According to r2SCAN, omeiite (OsAs<sub>2</sub>) [Pnnm, no. 58] has a volume of 17 Å3/atom. Measurements on it find a volume of 16.82 Å³/atom (diffraction).
At the PBEsol level, In3P2As [Imm2] shows a volume of 26 Å3/atom.
According to LDA, B2 PdCu [Pm-3m, no. 221] has a volume of 13 Å3/atom. Experiment gives it a volume of 13.34 Å³/atom (diffraction).
According to r2SCAN, GdB<sub>2</sub>O<sub>4</sub>(OH) [P2<sub>1</sub>, no. 4] has a volume of 10 Å3/atom.
At the OFR2 level, Zr6RuSi2 [P-62m] shows a volume of 19 Å3/atom.
According to r2SCAN, La2Fe12P7 [Pm] has a volume of 14 Å3/atom.
According to SevenNet-l3i5 (machine-learned potential), WPtAgAl [F-43m] has a volume of 16 Å3/atom.
According to r2SCAN+rVV10, Tl<sub>3</sub>Mn<sub>2</sub>HfSe<sub>6</sub> (thallium manganese hafnium selenide) [C2/m, no. 12] has a volume of 25 Å3/atom.
According to r2SCAN, BaSrMo2O8 [I-4m2] has a volume of 18 Å3/atom.
According to PET-OMat-S (machine-learned potential), the Au-Ni-Ga compound AuNiGa<sub>2</sub> [P3m1, no. 156] has a volume of 16 Å3/atom.
At the HSE06 level, Y<sub>4</sub>P<sub>3</sub>Sb [Cmmm, no. 65] shows a volume of 24 Å3/atom.
At the r2SCAN level, Ca<sub>3</sub>Zr<sub>4</sub>As<sub>3</sub> (calcium zirconium arsenide) [Im-3m, no. 229] shows a volume of 25 Å3/atom.